{"compound": "La₃In₂", "space_group": "Immm", "system": "-1.2% biaxial strain in the (010) plane", "method": "BLYP", "remark": "doubtful: it relaxed to a cell whose proportions differ from the given one's by over 8%", "DOS within ~0.2 eV of EF [states/eV per atom]": 1.158, "elastic strain energy [meV/atom]": 1.735, "mean in-plane stress σ∥ (positive = tensile) [GPa]": -0.745}
{"compound": "cubic NaTaO3", "space_group": "Pm-3m", "method": "r2SCAN meta-GGA", "distance to the convex hull [meV/atom]": 24, "atomisation energy per atom [eV atom⁻¹]": 6.39, "crystal density [g/cm³]": 6.82, "heat of formation with spin-orbit effects included [eV atom⁻¹]": -2.872, "observed": "NaTaO3 (orthorhombic perovskite, Pnma): formation enthalpy -1378 kJ/mol (powder, 298 K, oxide melt solution calorimetry with thermochemical cycle); NaTaO3 (perovskite type, Pnma): density 7.119 g/cm³ (X-ray cell volume)"}
{"compound": "CeB2O4F", "space_group": "Pbca", "method": "r2SCAN+U", "elastic modulus c11 [GPa]": 132, "elastic modulus c12 [GPa]": 42.1, "elastic modulus c13 [GPa]": 34.8, "elastic modulus c22 [GPa]": 166, "elastic modulus c23 [GPa]": 88.1, "elastic modulus c33 [GPa]": 187}
{"compound": "MnSnNi₁₀", "space_group": "C2/m", "method": "DFT-LDA", "DOS within ~0.4 eV of EF [states/eV per atom]": 1.357, "spin polarisation near the Fermi level [%]": -22.00, "largest local spin magnetic moment μ_spin [μ_B]": 3.213}
{"compound": "cubic rubidium hexafluorotitanate", "system": "n-type carriers", "method": "r2SCAN + spin-orbit coupling", "remark": "The electrons are so heavy that they may hop rather than move in bands, which the calculation assumes", "highest power factor normalised by the relaxation time at 300 K [×10¹⁰ W/(m K² s)]": 4.4, "highest power factor normalised by the relaxation time at 600 K [×10¹⁰ W/(m K² s)]": 2.8, "highest power factor normalised by the relaxation time at 900 K [×10¹⁰ W/(m K² s)]": 1.9}
{"compound": "BaSr₂SnN", "space_group": "P4/mmm", "method": "r2SCAN+rVV10", "site-resolved magnetic moment (Ba) [μ_B]": 0.03, "site-resolved magnetic moment (N) [μ_B]": 0.34}
{"compound": "Gd2S3-type scandium(III) oxide", "space_group": "Pnma", "system": "(100) slab, 11.2 Å film", "method": "HISS", "remark": "doubtful: it includes the strain energy of another functional's geometry", "surface energy γ [J/m^2]": 0.76}
{"compound": "OsTe₂Cl₁₂", "space_group": "P1̄", "method": "r2SCAN+rVV10", "distance to the convex hull [meV/atom]": 2, "atomisation energy per atom [eV atom⁻¹]": 2.72, "crystal density [g/cm³]": 3.62, "heat of formation with spin-orbit effects included [eV atom⁻¹]": -0.758}
{"compound": "half-Heusler ScRhTe", "method": "PET-MAD-S 1.6+D3(BJ) (machine-learned potential)", "minimum optical phonon frequency ω_min at the Γ point (imaginary modes negative) [cm-1]": 180.1}
{"compound": "Ru₂CuO₆", "space_group": "P4₂/mnm", "system": "neutral copper vacancy defect, 36-atom cell", "method": "HSE06 hybrid DFT", "remark": "doubtful: the run may have ended in a false, metastable or unconverged electronic or spin state", "DOS within ~0.4 eV of EF [states/eV per atom]": 0.350}
{"compound": "YZrAl₄", "space_group": "F4̄3m", "method": "r2SCAN meta-GGA", "first-neighbor distance r(Al–Al) [angstrom]": 2.71, "NN Y–Al separation [angstrom]": 3.18, "NN Zr–Al separation [angstrom]": 3.18}
{"compound": "Hf₂PdIn", "space_group": "P4/mmm", "system": "on the lattice of Hf2CuIn", "method": "r2SCAN meta-GGA", "remark": "doubtful", "basal-plane resistivity due to electron-phonon scattering at 300 K [μΩ·cm]": 42.92, "phonon-limited electrical resistivity ρc at 300 K [μΩ·cm]": 29.09, "electron-phonon mass enhancement parameter λ": 0.654, "electron mean free path λ (300 K) [nm]": 3.648}